How well do first-principles methods describe EuCuSb (P63/mmc)?

Lattice constant a: calculated: DFT-PBEsol 4.423 Å | lab: 4.513 Å (hexagonal ABC-type layered, single crystal, 300 K, single-crystal X-ray diffraction); 4.507 Å (X-ray diffraction); 4.512 Å
Lattice constant c: calculated: DFT-PBEsol 8.211 Å | lab: 8.542 Å; 8.546 Å (hexagonal ABC-type layered, single crystal, 300 K, single-crystal X-ray diffraction)
Net moment: calculated: DFT (r2SCAN) 2.337 μB/atom; r2SCAN+rVV10 2.337 μB/atom | lab: 2.167 μB (saturation moment per atom, hexagonal ABC-type layered, single crystal, 2 K, magnetisation)